First-principles data

Formula; Space group; System; Theory; Remark; Result; measured
La₄Si₂Bi; I4̄2d; -; PBEsol, harmonic; -; "ω_upper/ω_lower for the first phonon band gap (PBEsol, 1 if none) 1.16; ZPE (PBEsol) 22.1 meV/atom; vibrational entropy at 298 K (PBEsol) 298.9 J/(mol K)"; -
Mg3ScB8; P6/mmm; -; PET-OMAD-S (machine-learned potential); -; "average linear thermal expansion coefficient at 300 K 6.157 ×10⁻⁶ K⁻¹; Grüneisen parameter at 300 K 1.057; constant-pressure heat capacity at 300 K 194.2 J/(mol K); absolute entropy at 298.15 K 136.8 J/(mol K)"; -
gamma-VH₂; -; -; DFT-PBEsol; -; "lowest Γ-point phonon frequency excluding acoustic modes (imaginary reported as negative) 1210 1/cm; average linear thermal expansion coefficient at 300 K 4.882 ×10⁻⁶ K⁻¹; Grüneisen parameter at 300 K 1.124; constant-pressure heat capacity at 300 K 27.171 J/(mol K); absolute entropy at 298.15 K 26.853 J/(mol K)"; -
Lu₃GaO₆; R3̄; -; a learned potential, harmonic, at constant volume, on a structure that the potential relaxed and DFT didn't; -; harmonic phonon heat capacity at 298 K calculated with a machine-learned potential 196 J/(mol K); -
wulfenite (PbMoO₄); -; -; DFT-PBEsol; -; "lowest Γ-point phonon frequency excluding acoustic modes (imaginary reported as negative) 63.73 1/cm; average linear thermal expansion coefficient at 300 K 15.84 ×10⁻⁶ K⁻¹; Grüneisen parameter at 300 K 1.580; constant-pressure heat capacity at 300 K 120.72 J/(mol K); absolute entropy at 298.15 K 159.30 J/(mol K)"; linear thermal expansion coefficient = 18.7 10⁻⁶/K (powder, 298 to 1173 K, high-temperature X-ray diffraction), Grüneisen parameter = 1.362 (298 K, Hill average from single-crystal elastic constants, ultrasonic pulse), heat capacity = 119 J/(mol K) (298.15 K, adiabatic calorimetry), standard entropy = 39.7 cal/(mol K) (298 K)
KH; Fm3̄m; -; PET-OMAD-S (machine-learned potential); doubtful; "average linear thermal expansion coefficient at 300 K 45.69 ×10⁻⁶ K⁻¹; Grüneisen parameter at 300 K 1.399; constant-pressure heat capacity at 300 K 39.64 J/(mol K); absolute entropy at 298.15 K 52.60 J/(mol K)"; linear thermal expansion coefficient = 31.9 10⁻⁶/K (295 to 543 K, in situ synchrotron powder XRD), heat capacity = 38 J/(mol K) (298 K)
Na₃PO₄; Pnma; -; a learned potential, harmonic, on a structure that the potential relaxed and DFT didn't; -; "upper-to-lower edge frequency ratio of the lowest phonon band gap (machine-learning potential, 1 if no gap) 1.27; ZPE (MLIP) 72.8 meV/atom; S_vib (298 K, MLIP) 175.2 J/(mol K)"; Na3PO4 (P-421c): standard entropy = 41.54 cal/(mol K) (298.15 K, adiabatic calorimetry)
MoAlB MAB phase; -; -; PBEsol, quasi-harmonic to first order, at constant pressure, with the electrons' part, if any; -; isobaric heat capacity C_p at 300 K (PBEsol) 58.5 J/(mol K); -
HeCs2PdI6; Fm-3m; element: Cs; PBEsol, harmonic; -; "ω_upper/ω_lower for the first phonon band gap (PBEsol, 1 if none) 1.13; ZPE (PBEsol) 16.4 meV/atom; vibrational entropy at 298 K (PBEsol) 540 J/(mol K); harmonic lattice specific heat at 298 K computed with the PBEsol functional 244 J/(mol K); phonon band centre of the Cs sublattice (DFT-PBEsol) 41 1/cm; DFT-PBEsol per-axis ⟨u²⟩^(1/2) of Cs at T = 298 K 0.215 Å"; -
AlB2-type NbB2; P6/mmm; at 4 GPa; PET-OMAD-S (machine-learned potential); -; "lowest Γ-point phonon frequency excluding acoustic modes (imaginary reported as negative) 412.2 1/cm; average linear thermal expansion coefficient at 300 K 8.079 ×10⁻⁶ K⁻¹; basal-plane linear expansion coefficient α_⊥ at 300 K -0.155 ×10⁻⁶ K⁻¹; linear thermal expansion coefficient parallel to the c axis at 300 K 24.55 ×10⁻⁶ K⁻¹; Grüneisen parameter at 300 K 2.053; constant-pressure heat capacity at 300 K 50.01 J/(mol K)"; NbB2 (P6/mmm) at ambient pressure: linear thermal expansion coefficient = 8 10⁻⁶/K, linear thermal expansion coefficient = 5.51 10⁻⁶/K (polycrystal, in the basal plane, 298 to 1023 K, high-temperature X-ray diffraction), linear thermal expansion coefficient = 9.21 10⁻⁶/K (polycrystal, along c, 298 to 1023 K, high-temperature X-ray diffraction), heat capacity = 49.41 J/(mol K) (298.16 K, drop calorimetry)
rock-salt RbCl; -; -; DFT-PBEsol; -; "average linear thermal expansion coefficient at 300 K 37.78 ×10⁻⁶ K⁻¹; Grüneisen parameter at 300 K 1.617; constant-pressure heat capacity at 300 K 51.70 J/(mol K); absolute entropy at 298.15 K 95.28 J/(mol K)"; linear thermal expansion coefficient = 35.5 10⁻⁶/K (rocksalt, 293 K), Grüneisen parameter = 0 (rocksalt, low-temperature limit), heat capacity = 52.38 J/(mol K) (298 K), standard entropy = 95.9 J/(mol K) (B1, 298.15 K)
ScRh3B; Pm-3m; -; DFT-PBEsol; -; "lowest Γ-point phonon frequency excluding acoustic modes (imaginary reported as negative) 133.5 1/cm; average linear thermal expansion coefficient at 300 K 7.545 ×10⁻⁶ K⁻¹; Grüneisen parameter at 300 K 1.864; constant-pressure heat capacity at 300 K 109.30 J/(mol K); absolute entropy at 298.15 K 137.90 J/(mol K)"; -
BaReO3Cl3; P31c; -; a learned potential, harmonic, at constant volume, on a structure that the potential relaxed and DFT didn't; -; harmonic phonon heat capacity at 298 K calculated with a machine-learned potential 166.4 J/(mol K); -
BaW₂P₂; Amm2; -; PET-MAD, harmonic, at constant volume, on a structure that the potential relaxed and DFT didn't; -; harmonic phonon heat capacity at 298 K calculated with a machine-learned potential 114.5 J/(mol K); -
SrS₂; C2/c; -; r²SCAN, quasi-harmonic to first order, at constant pressure; -; C_P (r²SCAN, T = 300 K) 70.5 J/(mol K); -
K₃Sm(BO₃)₂; Pnma; -; r²SCAN, quasi-harmonic to first order, at constant pressure, with the electrons' part, if any; -; C_P (r²SCAN, T = 300 K) 222 J/(mol K); -